formula; space group; system; functional; remark; result; measured
α-BrHfN; -; under 6 GPa pressure; PBE+D3(BJ); -; static dielectric constant 15; -
tetragonal InN₂Sc; No. 141; -; LDA; -; hole mass (harmonic mean over directions) 0.532 m_e; -
monoclinic AuI₄Li; No. 11; -; r²SCAN+D4; -; "density 5.53 g/cm³; energy above competing phases 162 meV/atom"; -
tetragonal PtSe; No. 131; -; HSE06; -; computed least direct gap 1.26 eV; -
MoO₃-II; -; 2D sheet, 2-layer slab; WC; -; surface ionization energy 8.4 eV; MoO3 (Pnma): surface ionisation energy 9.5 eV
tetragonal Ba₂LaO₈Sc₃; No. 123; -; PBE; -; volume 15 Å³ per atom; -
hexagonal K₂P₃W₃; No. 187; -; PBE; -; "density 6.26 g/cm³; energy above competing phases 72 meV/atom; cohesive energy 4.97 eV/atom; states at Fermi level 0.63 per eV per atom"; -
cubic AgBr₄Cu₃; No. 221; -; r²SCAN+rVV10; doubtful: it includes the strain energy of another functional's geometry; energy of mixing from AgBr and CuBr in the Fm-3m structure 40.22 meV/atom; -
monoclinic Bi₂InS₆Sb; No. 8; 2D sheet, 2-layer slab; PBE+D3; -; cleavage energy 0.4 J/m²; -
Cu2Al3; P-3m1; -; PET-OMat-S (machine-learned potential); -; volume 15 Å³ per atom; -
B1 OZn; -; under 12 GPa pressure; PBEsol; -; bulk modulus 244 GPa; OZn (Fm-3m): bulk modulus 202.5 GPa (powder, 300 K, high-pressure X-ray diffraction)
trigonal C₂Si; No. 156; (0001) biaxial strain, ε = -1.2%; CHGNet 0.3.0 (machine-learned potential); -; lowest optical phonon at the zone centre (negative if imaginary) 180.7 cm⁻¹; -
orthorhombic Cd₂GeRh₃; No. 65; -; r2SCAN; -; volume 15 Å³ per atom; -
rhombohedral BBaF₇Mg; No. 148; -; r2SCAN; -; formation energy -3.7 eV per atom; -
rhombohedral Al₂GaN₄Sc; No. 166; -; PBEsol; -; bulk modulus 238 GPa; -
cubic BAs; F-43m; -0.8% biaxial strain in the (111) plane; PBEsol; -; volume 13 Å³ per atom; unstrained BAs (F-43m): volume 13.63 Å³/atom (diffraction)